Calculated properties

r²SCAN+rVV10 predicts that SnGe3I8 (space group R-3m) has a formation energy relative to the convex hull of 9 meV per atom, a cohesive energy per atom of 2.63 eV per atom, a D_calc of 5.04 g/cm^3 and a heat of formation with spin-orbit effects included of -0.339 eV per atom. DFT-r2SCAN gives LaSr3B24 (space group Cmmm, No. 65) a Sr-4d N(E_F) per eV per Sr atom of 0.11, a La-5d N(E_F) per eV per La atom of 0.29, a La-4f N(E_F) per eV per La atom of 0.064 and a B-2p N(E_F) per eV per B atom of 0.031. r²SCAN with spin–orbit coupling gives p-type carriers in TaSmO4 (space group P2/c, No. 13) a peak thermoelectric power factor per relaxation time at 300 K of 7.0 ×10¹⁰ W/(m K² s), a peak thermoelectric power factor per relaxation time at 600 K of 21 ×10¹⁰ W/(m K² s) and a peak thermoelectric power factor per relaxation time at 900 K of 32 ×10¹⁰ W/(m K² s). DFT-HSE06 predicts that PaNi2TeO8 (space group Cmmm, No. 65) has a computed bandgap E_g for a single spin orientation of 3.59 eV. DFT-PBEsol predicts that LiO2 (space group Pa-3, No. 205) (at a pressure of 2.5 GPa) has a V/N of 8.7 Å^3/atom. Measurements on LiO2 (Fm-3m) at ambient pressure find a volume of 8.59 Å³/atom (diffraction). HSE06 with spin–orbit coupling predicts that p-type carriers in monoclinic HfO2 has an absolute Seebeck coefficient S(T = 900 K) at doping level N = 1e+18 cm⁻³ of 789 μV K⁻¹, an absolute Seebeck coefficient S(T = 900 K) at doping level N = 1e+19 cm⁻³ of 590 μV K⁻¹, an absolute Seebeck coefficient S(T = 900 K) at doping level N = 1e+20 cm⁻³ of 392 μV K⁻¹ and an absolute Seebeck coefficient S(T = 900 K) at doping level N = 1e+21 cm⁻³ of 196 μV K⁻¹. r²SCAN+rVV10 predicts that cubic KMgF3(110) grown on cubic SiGe(110) has a work of separation of 0.93 J/m^2, a shortest distance across the interface of 1.82 Å and an interface dipole potential step ΔV of -1.94 eV. r²SCAN shifted to the HSE06 gap predicts that AuK2CsO2 (space group Pnma, No. 62) has a static index of refraction (electronic only) of 1.88, an ε_∞ of 3.54, an optical constant n at 589 nm of 1.95, a static electronic birefringence of 0.120, a birefringence at a wavelength of 589 nm of 0.147 and an Abbe coefficient of 18. RPA@r²SCAN gives CdRh2Ba (space group R-3m, No. 166) an E_f of -0.14 eV per atom. r²SCAN+rVV10 shifted to the HSE06 gap predicts that CuAs2Cl (space group R3m, No. 160) has a n_o(589 nm) of 4.62 and a real part of the refractive index for E ∥ c at 589 nm of 3.54. DFT-HSE06 gives Zr4HfC4N (space group I4/mmm, No. 139) an electronic density of states near the Fermi level (within about 0.2 eV) of 0.119 states/eV per atom. DFT-r2SCAN gives the (211) surface of Y6Pt13Al4 (space group Im-3m) (ending in Pt over Y, half a plane of Al and Y2Pt2) a surface energy γ of 1.78 J/m^2.